DFT results

- Cl2Cu3F6Ti (C2/m, No. 12): r2SCAN+U volume 16.3 Å³/atom
- CuHfMoZr (F-43m, No. 216): DFT (r2SCAN) volume 17.7 Å³/atom
- MgGaAlSe4 (I-4): r2SCAN+rVV10 volume 25.1 Å³/atom
- AuBi3CoCu (P-3m1, No. 164), -2.4% biaxial strain in the (11-20) plane: MACE-MPA-0 (machine-learned potential) volume 22.0 Å³/atom
- Ag3VS3Te (R3m): DFT (r2SCAN) volume 27.8 Å³/atom
- Al2MgSiZn (I4mm, No. 107), +1% uniaxial strain along [110]: r2SCAN+D4 volume 17.5 Å³/atom
- Ag6Bi2SC4O16 (Fd-3): DFT (r2SCAN) volume 13.9 Å³/atom
- Cd2TeSe (I-42d): r2SCAN+rVV10 volume 31.4 Å³/atom
- lonsdaleite-type tin, -1% biaxial strain in the (0001) plane: DFT (r2SCAN) volume 34.8 Å³/atom; vs measured: unstrained Sn (I41/amd): volume 27.06 Å³/atom (298 K, diffraction)
- HfLaN2 (R-3m, No. 166): DFT (r2SCAN) volume 14.3 Å³/atom
- Cu3MnZr4 (P4/mmm, No. 123): DFT (r2SCAN) volume 17.8 Å³/atom
- As3In4Sb (Pmm2, No. 25): PET-MAD-S 1.6 (machine-learned potential) volume 29.9 Å³/atom
- Al5CoFe3Ru (Pm, No. 6): DFT (r2SCAN) volume 12.6 Å³/atom
- Nb3W5 (Pm, No. 6): MACE-MPA-0 (machine-learned potential) volume 17.0 Å³/atom
- B6F40Mg3Si4 (P-3, No. 147): DFT (r2SCAN) volume 13.3 Å³/atom
- Au4Cs2KRbSe4 (Imm2, No. 44): optB88-vdW volume 33.1 Å³/atom